{"formula": "BaCaAl₄O₈", "sg": "Imm2, no. 44", "xc": "r²SCAN", "peak center of the strongest Raman line [cm-1]": 464, "percentage share of the strongest Raman line in the spectrum's area": 20, "scattering efficiency of the strongest Raman line [×10⁻⁹ per cm per sr]": 11, "differential Raman cross section per unit volume summed over all lines [×10⁻⁹ per cm per sr]": 56, "⟨ε∞⟩": 2.91}
{"formula": "melilite-type Ho₂Be₂SiO₇", "xc": "r²SCAN", "peak center of the strongest Raman line [cm-1]": 929, "percentage share of the strongest Raman line in the spectrum's area": 16, "⟨ε∞⟩": 3.39}
{"formula": "Cs₂MgH₄", "sg": "I4/mmm, no. 139", "xc": "r²SCAN", "peak center of the strongest Raman line [cm-1]": 80, "percentage share of the strongest Raman line in the spectrum's area": 84, "scattering efficiency of the strongest Raman line [×10⁻⁹ per cm per sr]": 120, "differential Raman cross section per unit volume summed over all lines [×10⁻⁹ per cm per sr]": 140, "⟨ε∞⟩": 3.38}
{"formula": "Zn₃P₂S₈", "sg": "P4̄n2, no. 118", "xc": "r²SCAN", "peak center of the strongest Raman line [cm-1]": 413, "percentage share of the strongest Raman line in the spectrum's area": 28, "scattering efficiency of the strongest Raman line [×10⁻⁹ per cm per sr]": 560, "differential Raman cross section per unit volume summed over all lines [×10⁻⁹ per cm per sr]": 2000, "⟨ε∞⟩": 5.21}
{"formula": "Pb₃Zr₂TiO₉", "sg": "Cm, no. 8", "xc": "r²SCAN", "peak center of the strongest Raman line [cm-1]": 144, "percentage share of the strongest Raman line in the spectrum's area": 12, "scattering efficiency of the strongest Raman line [×10⁻⁹ per cm per sr]": 240, "differential Raman cross section per unit volume summed over all lines [×10⁻⁹ per cm per sr]": 2000, "⟨ε∞⟩": 5.71}
{"formula": "cubic cadmium(II) selenide", "sg": "F4̄3m, no. 216", "xc": "r2SCAN+rVV10 and r2SCAN", "peak center of the strongest Raman line [cm-1]": 168, "percentage share of the strongest Raman line in the spectrum's area": 100, "scattering efficiency of the strongest Raman line [×10⁻⁹ per cm per sr]": 130, "differential Raman cross section per unit volume summed over all lines [×10⁻⁹ per cm per sr]": 130, "⟨ε∞⟩": 6.53, "lab value": "CdSe (P63mc): electronic permittivity = 5.8 (optical dielectric constant)"}
{"formula": "orthorhombic scandium(III) molybdate", "xc": "r²SCAN", "peak center of the strongest Raman line [cm-1]": 999, "percentage share of the strongest Raman line in the spectrum's area": 17, "scattering efficiency of the strongest Raman line [×10⁻⁹ per cm per sr]": 180, "differential Raman cross section per unit volume summed over all lines [×10⁻⁹ per cm per sr]": 1000, "⟨ε∞⟩": 3.18}
{"formula": "Pb₂ZrTiO₆ (lead zirconate titanate 50/50)", "sg": "P4mm, no. 99", "xc": "r²SCAN", "peak center of the strongest Raman line [cm-1]": 140, "percentage share of the strongest Raman line in the spectrum's area": 28, "scattering efficiency of the strongest Raman line [×10⁻⁹ per cm per sr]": 970, "differential Raman cross section per unit volume summed over all lines [×10⁻⁹ per cm per sr]": 3500, "⟨ε∞⟩": 5.91, "lab value": "PbZr0.5Ti0.5O3 (perovskite, P4mm): electronic permittivity = 5.64 (film, spectroscopic ellipsometry)"}